DFT results

According to r2SCAN, MgS (No. 160) (at T = 300 K) has a median heat-carrier MFP of 61 nm, a median group velocity of heat-carrying phonons of 3.3 km/s and a median τ of heat-carrying phonons of 16 ps.

According to r2SCAN+U, LiNbO3-type TiNiO$_3$ has a net magnetic moment μ of 0.00 Bohr magnetons per atom. In experiments on TiNiO3 (R-3), the saturation moment per atom is 0.446 μB (in a saturating field, 1.5 K, pulsed-field magnetisation).

According to r2SCAN+rVV10 with HSE06 band edges, 1L MoSi$_2$N$_4$/Pt(111) (remark: this method failed a lab check: a barrier's change between two contacts, against spectra) has a barrier height Φ$_{Bn}$ of 1.414 eV and a barrier height Φ$_{Bp}$ of 0.963 eV.

At the r2SCAN level, Co$_2$NbTm$_2$ (No. 71) (remark: 4f moments left out) shows a maximum local magnetic moment of 0.74 μB, a magnetization of 0.00 T, an absolute spin polarisation at the Fermi level of 0.00 % and an energetic preference for ferromagnetism over the lowest-lying alternative ordering of -8 meV per magnetic atom.

At the r2SCAN level, HoOCl (No. 129) shows a root-mean-square displacement of holmium along the c axis at 298 K of 0.088 Å, a root-mean-square displacement of holmium perpendicular to the c axis at 298 K of 0.070 Å, a root-mean-square displacement of oxygen along the c axis at 298 K of 0.100 Å, a root-mean-square displacement of oxygen perpendicular to the c axis at 298 K of 0.069 Å, a root-mean-square displacement of chlorine along the c axis at 298 K of 0.103 Å and a root-mean-square displacement of chlorine perpendicular to the c axis at 298 K of 0.115 Å.

According to r2SCAN+rVV10, PaCs$_2$SeI$_5$ (No. 107) has a formation energy relative to the convex hull of 18 meV per atom, an E$_{coh}$ of 3.51 eV per atom, a density of 5.10 g/cc and a ΔH$_f$ (incl. SOC) of -1.469 eV per atom.

At the r2SCAN level, Al$_{18}$Ni$_3$Co$_5$ (No. 8) shows a cobalt 3d occupation number per atom of 8.1, a mean energy of the filled cobalt 3d states measured from the Fermi level of -1.97 eV, a nickel 3d occupation number per atom of 8.9, a mean energy of the filled nickel 3d states measured from the Fermi level of -2.69 eV, an aluminum 3p occupation number per atom of 2.2 and a mean energy of the filled aluminum 3p states measured from the Fermi level of -4.25 eV.

At the r2SCAN level, GaAuIrLa$_2$ (No. 11) shows a modulus of rigidity of 13.4 GPa, an E-modulus of 37.7 GPa, a Poisson ratio (ν) of 0.41, a density of 10.1 g/cc, a bulk modulus of 63.3 GPa and a universal anisotropy index A^U of 3.1.

At the HSE06 level, Cr$_2$SrRb$_2$O$_8$ (No. 166) shows a theoretical minimum direct band gap of 4.54 eV and a theoretical SOC-corrected band gap of 4.37 eV.

At the HSE06 level, BaCu2(PO4)2 (P-1) shows a maximum magnitude of the atomic-sphere moment μ(Cu) of 0.77 μB.

According to r2SCAN+rVV10 with HSE06 band edges, S on O's site in Ba4O3 (P-43m) (in the growth that favours it most) has an energy of formation for net charge -2 with the electron chemical potential at the VBM of 2.53 eV.

According to PBEsol, Zr$_3$MgAs (No. 221) has an electronic density of states near the Fermi level (within about 0.2 eV) of 0.746 states/eV per atom, a Voigt–Reuss–Hill shear modulus of 41.02 GPa, an aggregate Young's modulus Y (VRH) of 107.2 GPa, a single-crystal elastic constant C11 of 233.6 GPa, a single-crystal elastic constant C12 of 21.48 GPa and a single-crystal elastic constant C44 of 18.96 GPa.

According to revTPSS, the point defect H$_{i}$ in PdMg$_4$Sr (No. 51) (remark: in a cell of 24 atoms) has a binding energy E$_b$ of one inserted H atom of 0.48 eV and a change in cell volume induced by one extra hydrogen atom of 0.2 Å³.

According to r2SCAN+rVV10, CdSbSe2Cl (C2/m) has a net magnetic moment μ of 0.00 Bohr magnetons per atom.

According to WC, MgSrS$_2$O$_8$ (No. 148) (remark: doubtful) has a hole effective mass m$_h$* harmonically averaged over directions of 2.985 m_0.

According to r2SCAN+SOC, holes in ZrBa$_5$N$_4$F$_2$ (No. 38) (remark: The undoped crystal's own electrons and holes change the coefficient by 10 μV/K or more up to 10¹⁸ per cm³ at 900 K, and the second set's often at heavier doping and lower temperature too. Those values hang on the gap, and on giving electrons and holes the same relaxation time. r2SCAN usually makes a gap too narrow. HSE06 gives these bands a gap of 1.81 eV) has a S at carrier concentration 1e+18 cm⁻³ and T = 600 K of 690 μV/K, a S at carrier concentration 1e+19 cm⁻³ and T = 600 K of 491 μV/K, a S at carrier concentration 1e+20 cm⁻³ and T = 600 K of 297 μV/K and a S at carrier concentration 1e+21 cm⁻³ and T = 600 K of 127 μV/K.

At the r2SCAN+D3(BJ) level, A-type Y$_2$O$_3$ (No. 164) shows a volume per atom of 13.4 A^3/atom. Experiment gives Y2O3 (Ia-3) a volume of 14.89 Å³/atom (diffraction).

According to AM05, Cd substituting for Mg in MgLa2Ir3Ge4 (P-4m2) (1 in 4) has an electronic density of states near the Fermi level (within about 0.4 eV) of 0.601 states/eV per atom.

At the r2SCAN level, HoCu2Si2 (I4/mmm, tetragonal) shows a CIELAB lightness L* of 75, a CIE 1976 a* coordinate of 6, a color parameter b* of 1 and a CIELAB chroma of 6.

According to r2SCAN, K3MgZnBiO6 (C2) has a softest optical mode frequency at q = 0 (negative if unstable) of 106.1 cm⁻¹.

At the r2SCAN level, orthorhombic MgSiN$_2$(100) (No. 33) (top layer N, then MgSi, N and N) shows an E − E$_{VBM}$ of occupied surface states of 0.77 eV, a depth of empty surface states below the conduction band minimum of 1.28 eV and an average surface stress (f$_{xx}$ + f$_{yy}$)/2 (positive in tension) of -0.6 N/m.

At the r2SCAN level, MnTi (No. 221) shows a plasma energy of 4.98 eV, a Fermi velocity v$_F$ (rms) of 3.91 ×10⁵ m/s, an electrical resistivity times electron MFP of 8.23 ×10⁻¹⁶ Ω m² and a degree of transport spin polarisation of -54 %.

According to r2SCAN+rVV10, C$_{13}$H$_{13}$Cl$_3$N$_2$OPt (No. 2) has an average QTAIM atomic volume of N of 11.8 Å³, an average QTAIM atomic volume of H of 6.0 Å³, an average QTAIM atomic volume of Pt of 14.1 Å³, an average QTAIM atomic volume of C of 10.0 Å³, an average QTAIM atomic volume of O of 17.7 Å³ and an average QTAIM atomic volume of Cl of 31.0 Å³.

According to LDA, ZrPt$_4$S$_5$Se$_5$ (No. 156) (remark: doubtful: it includes the strain energy of another functional's geometry) has a formation energy per atom of -0.66 eV per atom.

According to SG4, Ga$_2$Ru$_2$Ge (No. 164) has a volume per atom of 15.3 A^3/atom.

At the r2SCAN+rVV10 level, BaGe2As2 (P42mc) shows a mean energy of the filled arsenic 4s states measured from the valence band edge of -10.55 eV, an arsenic 4p occupation number per atom of 4.0 and a mean energy of the filled arsenic 4p states measured from the valence band edge of -2.58 eV.

At the r2SCAN level, the (001) surface of CaAcRu2Ge2 (Pmma) shows an E$_{vac}$ − E$_F$ of 2.18 eV.

At the r2SCAN+SOC level, holes in SC16 CuCl (remark: The undoped crystal's own electrons and holes change the coefficient by 10 μV/K or more up to 10¹⁸ per cm³ at 600 K and up to 10¹⁹ at 900 K, and the second set's often at heavier doping and lower temperature too. Those values, of which some even have their sign reversed, hang on the gap, and on giving electrons and holes the same relaxation time. r2SCAN usually makes a gap too narrow. HSE06 gives these bands a gap of 2.13 eV) shows a S at carrier concentration 1e+18 cm⁻³ and T = 600 K of 756 μV/K, a S at carrier concentration 1e+19 cm⁻³ and T = 600 K of 603 μV/K, a S at carrier concentration 1e+20 cm⁻³ and T = 600 K of 407 μV/K and a S at carrier concentration 1e+21 cm⁻³ and T = 600 K of 218 μV/K.

At the r2SCAN level, Ta$_2$AgLaO$_7$ (No. 119) shows a pressure coefficient of the band gap dE_g/dP of -72.2 meV/GPa, a theoretical dE_g/d ln V of 7.67 eV, a theoretical dE_g^dir/d ln V of 7.64 eV and a bulk modulus of 106 GPa.

According to r2SCAN+rVV10, Mg(0001) bonded to VB(111) (CrB type) has a work of separation of 2.34 J m⁻², an effective work of adhesion min(W$_{sep}$, 2γ_metal) of 1.33 J m⁻², an equilibrium contact angle of 0 deg and a vertical distance across the interface of 1.91 Å.

According to HSE06, ZrO2 (P42/nmc) has a volume per atom of 11.2 A^3/atom. Experimentally, it has a volume of 11.13 Å³/atom (diffraction).

At the r2SCAN level, LaNiSi (P-6m2) shows a silicon 3p occupation number per atom of 3.1 and a mean energy of the filled silicon 3p states measured from the Fermi level of -2.36 eV.